Computed values

1. MnGa₆ [P2₁/m, #11]: PBEsol+DMFT at 600 K with a fixed double counting, paramagnetic PM-state E_gap (DMFT) 0.0 eV, m*/m_DFT from DMFT 2.70, DMFT Sommerfeld coefficient per mole of formula units 38.0 mJ/(mol K²), largest DMFT instantaneous local moment m_inst along the spin quantisation axis 2.54 Bohr magnetons, maximum single-axis long-lived local moment of the paramagnetic phase from DMFT 1.78 Bohr magnetons
2. CrPd₆Cu [P4/mmm, #123]: r2SCAN Cu quadrupolar coupling constant C_Q (absolute value) 1.42 MHz, highest pure quadrupole resonance frequency of copper 0.711 MHz
3. Y₂Ni₄As₃P [P4̄m2, #115]: r2SCAN principal EFG component V_zz at the Y site -0.61 ×10²¹ V/m², η_Q(Y) 0.15, principal EFG component V_zz at the P site -4.21 ×10²¹ V/m², η_Q(P) 0.00
4. La₃AsS₆ [Cmc2₁, #36]: r2SCAN+SOC valence-band spin-splitting energy 1 meV, spin splitting Δ_CB 21 meV
5. Sn₃O₄ [P2₁/c, #14], +2% [001] uniaxial strain, lateral dimensions fixed: TM calculated minimum direct energy gap 2.019 eV
6. Sr2Ir4Sn3Ge [P-4m2]: r2SCAN Fermi-level DOS projected onto Sr 4d orbitals (per eV per Sr atom) 0.36, Fermi-level DOS projected onto Ir 5d orbitals (per eV per Ir atom) 0.44, Fermi-level DOS projected onto Sn 5s orbitals (per eV per Sn atom) 0.056, Fermi-level DOS projected onto Sn 5p orbitals (per eV per Sn atom) 0.33, Fermi-level DOS projected onto Ge 4s orbitals (per eV per Ge atom) 0.047, Fermi-level DOS projected onto Ge 4p orbitals (per eV per Ge atom) 0.49
7. AlB2-type TbB₂: r2SCAN+D3 mean atomic volume 12 Å³/atom [experimental value: volume 12.20 Å³/atom (diffraction)]
8. hexagonal C(0001)/tetragonal BaO₂(001), lattice match 2: r2SCAN+rVV10 shortest interfacial contact distance 2.83 Å, potential step due to the interface dipole -0.138 eV
9. Ba₄NpZr₃O₁₂ [Im3̄m, #229]: r2SCAN+U net spin moment 0.0 μB per atom
10. zinc-blende GeSi: r2SCAN mean static relative permittivity ε_s 13.0, mean energy ⟨ħω⟩ of the polar phonon modes 51 meV, mean phonon energy 33 meV
11. Ta5Nb [P-3m1]: BEEF-vdW mean atomic volume 18 Å³/atom
12. PbPaCl₆ [C2/m, #12]: r2SCAN+rVV10 net spin moment 0.1 μB per atom
13. Hg₂BeTe₃ [Cmc2₁, #36]: HSE06 p-type Fermi surface complexity factor calculated with the HSE06 hybrid functional 1.0, smallest principal hole effective mass (HSE06) 0.22 m_e, HSE06-calculated hole mass m_h along the highest-mass direction 0.89 m_e, HSE06 minimum direct VB1–VB2 splitting near the VBM 0.08 eV, assured HSE06 complexity factor for holes 1.0, assured hole density-of-states effective mass (HSE06) 0.33 m_e
14. La₂SiO₅ [P2₁/c, #14], Si vacancy (V_Si): r2SCAN with HSE06 band edges (remark: further charges may be stable) (+3/+2) triple donor level above the valence band 0.77 eV, (+3/+2) triple donor level below the conduction band 5.46 eV, (+2/0) transition level above the valence band 1.55 eV, (+2/0) transition level below the conduction band 4.69 eV, (0/-2) transition level above the valence band 2.23 eV, (0/-2) transition level below the conduction band 4.01 eV
15. Tl₂PuBr₆ [P2₁/c, #14]: r2SCAN+U formation energy from the elements -1.4 eV/atom
16. SrGaAlS4 [P4/nbm]: r2SCAN phonon cutoff frequency 511 cm^-1, highest zone-centre LO frequency 511 cm^-1, DOS-weighted average phonon frequency ω_av 230 cm^-1, Debye temperature from the mean phonon frequency 442 K, width of the largest phonon bandgap 46 cm^-1, ZPE 42.9 meV/atom
17. HfZr₅Ga₃N₃ [Cm, #8]: GAM mean atomic volume 16 Å³/atom
18. C₉H₁₉AlN₂ [Pmmn, #59]: r2SCAN+rVV10 hull distance 139 meV/atom, cohesion energy 4.28 eV/atom, ρ_calc 1.17 g/cm³
19. SrSnSi₃O₉ [P6̄c2, #188], Si-on-Sn antisite defect (Si_Sn): r2SCAN with HSE06 band edges number of unpaired spins in charge state +1 1, number of unpaired spins in charge state 0 0.00
20. La₂Pd₆BAs [R3̄m, #166]: r2SCAN Bader volume averaged over La sites 21.4 Å³, Bader volume averaged over Pd sites 19.3 Å³, Bader volume averaged over B sites 6.1 Å³, Bader volume averaged over As sites 19.7 Å³
21. Rb₂Ag₂ThO₄ [C2/m, #12]: PBEsol mean atomic volume 19 Å³/atom
22. stephanite (Ag₅SbS₄), Sb-site Sn (Sn_Sb), growth conditions giving the lowest defect formation energy: r2SCAN with HSE06 band edges (remark: further charges may be stable) E_form (E_F at midgap) 0.51 eV
23. tetragonal SiS₂: LDA mean atomic volume 20 Å³/atom [experimental value: volume 21.34 Å³/atom (diffraction)]
24. Sr₄P₂O [P2₁/m, #11]: r2SCAN+SOC valence-band spin-splitting energy 0.00 meV, valence-band spin-splitting constant 0.00 eV Å, spin splitting Δ_CB 0.00 meV, conduction band spin splitting parameter α_c 0.00 eV Å